crystal & space group & system & method & result & measured \\
\hline
CaCu4In & F-43m & (110) surface, ending in CaCu2In over 2 Cu & r²SCAN & work function 3.31 eV & - \\
BaSrRhO$_3$ (barium strontium rhodium oxide) & No. 12 & at 300 K & r²SCAN & median free path (heat carriers) 32 nm; median speed (heat carriers) 2.6 km/s; median lifetime (heat carriers) 11 ps & - \\
film of FeAl$_6$(100) (Cmcm) on ScNiBi(110) (F$\bar{4}$3m) & - & - & r²SCAN+rVV10 & shortest distance across 2.41 Å; interface dipole 0.0709 eV & - \\
RbCuMnBr$_6$ (rubidium copper manganese bromide) & No. 5 & - & r²SCAN+U+rVV10 shifted to the HSE06 gap & refractive index at 589 nm (at 26° from a) 1.59; refractive index at 589 nm (at 33° from c) 2.20; refractive index at 589 nm (at 3° from b) 2.38 & - \\
lithium thulium oxide & No. 62 & - & r²SCAN & volume 11.7 Å³ per atom & - \\
Rb$_2$UO$_2$Cl$_4$·2H$_2$O & No. 2 & - & r²SCAN & volume 19.9 Å³ per atom & - \\
NiAu$_4$Cu$_5$ intermetallic & No. 123 & (1 0 1) facet, 11.0 Å film & HSE06 & computed band gap 0.00 eV & - \\
Cr$_5$Rh$_6$Cu intermetallic & No. 71 & - & r²SCAN & electrons per atom (filled shells, Cr 3d) 4.9; band centre from the Fermi level (filled shells, Cr 3d) -2.01 eV; electrons per atom (filled shells, Rh 4d) 8.3; band centre from the Fermi level (filled shells, Rh 4d) -2.82 eV; electrons per atom (filled shells, Cu 3d) 9.7; band centre from the Fermi level (filled shells, Cu 3d) -2.99 eV & - \\
triclinic C₆H₄AgN₅ & No. 2 & - & r²SCAN+rVV10 & layer spacing in the crystal 5.49 Å; shortest contact between layers 1.98 Å & - \\
Sc$_3$S$_2$ (scandium sulfide) & No. 166 & - & r²SCAN & resistivity times mean free path along worst axis 28.6 ×10⁻¹⁶ Ω m²; spin polarisation of current 30 % & - \\
dorallcharite (Fe$_3$H$_6$O$_{14}$S$_2$Tl) & - & at 300 K & r²SCAN+U & median free path (heat carriers) 14 nm; median speed (heat carriers) 1.9 km/s; median lifetime (heat carriers) 8.0 ps & - \\
yttrium disilicide & No. 191 & +1.2% uniaxial strain along [1-100] & r²SCAN & lattice constant a 4.093 Å; lattice constant c 4.005 Å; density 4.225 g/cm³; mean distance to the nearest neighbour 2.579 Å; shortest distance from Y to its first shell of neighbours 3.057 Å; longest distance from Y to its first shell of neighbours 3.128 Å & unstrained YSi2 (P6/mmm): a = 3.83, c = 4.14 Å (diffraction); unstrained YSi2 (hexagonal, P6/mmm): density = 4.265 g/cm³ (X-ray) \\
chalcopyrite As$_2$MgSn & - & $\mathrm{Sn_{As}}$ & HSE06 & transition level above valence band (+1/0) 0.26 eV; transition level below conduction band (+1/0) 1.04 eV; transition level above valence band (0/-1) 0.93 eV; transition level below conduction band (0/-1) 0.37 eV & - \\
LiGdS$_2$ (lithium gadolinium sulfide) & No. 166 & - & PBEsol & computed band gap 1.35 eV & - \\
rutile titania & No. 136 & gap: own, wavelength: 589, thickness: 500 & r²SCAN with independent particles and r²SCAN's gap & spread of the onset of absorption between polarisations 0.02 eV; absorption coefficient at 589 nm 0.00 per μm; limiting solar efficiency of a film 500 nm thick 7.6 %; electronic permittivity by independent particles 7.00 & electronic permittivity = 7.37 (rutile, weighted mean over directions) \\
ScInF4 & C2/c & - & r²SCAN & elastic constant (C44) 43.4 GPa; elastic constant (C55) 19.7 GPa; elastic constant (C66) 21.2 GPa; elastic constant (C15) 1.1 GPa; elastic constant (C25) -1.7 GPa; elastic constant (C35) -11.4 GPa & - \\
CaAg2Ga & Pnma & (301) surface & r²SCAN & work function 3.67 eV & - \\
LaPdAlSi$_2$ (lanthanum palladium aluminum silicide) & No. 119 & - & r²SCAN & nearest neighbours (Si–Si) 2.40 Å; nearest neighbours (Al–Si) 2.53 Å; nearest neighbours (Pd–Si) 2.53 Å; nearest neighbours (La–Si) 3.20 Å & - \\
K$_2$Pb$_2$S$_3$ (potassium lead sulfide) & No. 199 & - & r²SCAN+rVV10 & nearest neighbours (Pb–S) 2.70 Å; nearest neighbours (K–S) 3.07 Å & - \\
Y3Rh3Si2 & Pnma & - & r²SCAN & states at the Fermi level per eV per atom of its element (Y 4d) 0.60; states at the Fermi level per eV per atom of its element (Rh 4d) 0.31; states at the Fermi level per eV per atom of its element (Si 3p) 0.32 & - \\
Cs$_2$GeSe$_3$ & No. 12 & (2 0 $\bar{1}$) facet, top layer Cs, then Se, from the bulk band edges & r²SCAN+rVV10 & surface electron affinity 1.42 eV & - \\
hexagonal dysprosium(III) oxide & - & CB electrons & HSE06 & highest power factor over relaxation time (300 K) 12 ×10¹⁰ W/(m K² s); highest power factor over relaxation time (600 K) 40 ×10¹⁰ W/(m K² s); highest power factor over relaxation time (900 K) 69 ×10¹⁰ W/(m K² s) & - \\
film of NaTmS$_2$(0001) (R$\bar{3}$m) on CeO$_2$(111) (Fm$\bar{3}$m) & - & - & r²SCAN+rVV10 & work of separation 0.538 J/m²; shortest distance across 2.62 Å; interface dipole -1.56 eV & - \\
Ag7BiSe6 & R3 & - & r²SCAN & electrons per atom (filled shells, Ag 4d) 9.8; band centre from the Fermi level (filled shells, Ag 4d) -3.75 eV; electrons per atom (filled shells, Bi 6s) 1.9; band centre from the Fermi level (filled shells, Bi 6s) -10.62 eV; electrons per atom (filled shells, Bi 6p) 2.3; electrons per atom (filled shells, Se 4p) 4.7 & - \\